Computed values

- Sc4Au3Al (R-3m), at 3 GPa: PBEsol calculated band gap Eg 0.00 eV
- triclinic CuCoF6 (P-1): HSE06 calculated band gap Eg 3.19 eV
- orthorhombic Li7B18Cl (Amm2): HSE06 calculated band gap Eg 1.91 eV
- orthorhombic Tl4SeS2 (Cmcm): HSE06 calculated band gap Eg 0.00 eV
- Li2ScInTe4 (Fdd2): LDA calculated band gap Eg 0.00 eV
- orthorhombic K2AuBr2Cl2 (Cmmm), -1.5% (001) biaxial strain: HSE06 calculated band gap Eg 0.00 eV
- cubic Cr3Ru (Pm-3n), cell parameters taken from Cr3Co: PBEsol+SOC calculated band gap Eg 0.00 eV; vs measured: unstrained Cr3Ru (Cr3Si type, Pm-3n): band gap = 0 eV (a metal, no gap)
- orthorhombic MgCd2O3 (Cmc2_1): sX-LDA calculated band gap Eg 2.11 eV
- trigonal KZnInCl6 (P312): GW (G0W0@r²SCAN) calculated band gap Eg 6.50 eV
- rhombohedral HgGeO3 (R-3c): HSE06 calculated band gap Eg 1.71 eV
- tetragonal Zr2N (I4_1/amd), ε_biax = +4.5% in the (001) plane, all other strains zero: HSE06 calculated band gap Eg 0.00 eV
- cubic GaSe (F-43m): r²SCAN+D3(BJ) calculated band gap Eg 0.00 eV; vs measured: GaSe (P-6m2): band gap = 2.0 eV (300 K)
- Lu4MnS7 (Cm): HSE06 calculated band gap Eg 1.83 eV
- monoclinic CaO2 (C2/c), +2% uniaxial deformation along [010]: r²SCAN calculated band gap Eg 3.71 eV
- rhombohedral ordered In0.75Al0.25P (R3m), cell parameters taken from In3AlAs4: GW (G0W0@r²SCAN) calculated band gap Eg 1.18 eV; vs measured: In0.75Al0.25P (alloy, P63mc): band gap = 2.05 eV (nanostructure, 300 K, cathodoluminescence)
- monoclinic MgAuGa3 (P2_1/m): r²SCAN calculated band gap Eg 0.00 eV
- orthorhombic FrGdMnSe3 (Cmcm): HSE06 calculated band gap Eg 2.95 eV
- HgCd2O3 (R-3m): G0W0 with spin-orbit coupling calculated band gap Eg 1.32 eV
- trigonal LaTiTaO6 (P312): HSE06 calculated band gap Eg 5.18 eV
- rhombohedral Al2NP (R3m), P = 8 GPa: r²SCAN+D4 calculated band gap Eg 0.00 eV
- orthorhombic ZrCo2Ga3 (Cmcm): r²SCAN calculated band gap Eg 0.00 eV
- monoclinic Ag2Mo2O5(SeO3)2 (C2/c): HSE06 calculated band gap Eg 3.21 eV
- tetragonal CaB2C2 (I4/mcm): TPSS calculated band gap Eg 0.51 eV
- monoclinic C4HN5 (P2_1/c), +1.6% (010) biaxial strain: DD-r²SCANH calculated band gap Eg 7.00 eV
- monoclinic ordered CsK0.5Rb0.5PtC2 (Cm): HSE06 calculated band gap Eg 1.92 eV
- BaBi3Te3IF4 (P3m1): r²SCAN+rVV10 calculated band gap Eg 1.41 eV
- trigonal B3P2N (P3m1): HISS calculated band gap Eg 1.54 eV
- cubic Rb3P6N11 (P4_132): HSE06 calculated band gap Eg 5.32 eV
- Ca2P2Se6 (R-3): HSE06 calculated band gap Eg 3.42 eV
- NbWO5 (Amm2), on the lattice of RuWO5: PBEsol calculated band gap Eg 0.00 eV
- W2Ru5Co (Amm2): HSE12 calculated band gap Eg 0.00 eV
- chalcopyrite CuGaS2: DD-r²SCANH with spin-orbit coupling calculated band gap Eg 2.22 eV; vs measured: band gap = 2.38 eV (chalcopyrite, 298 K)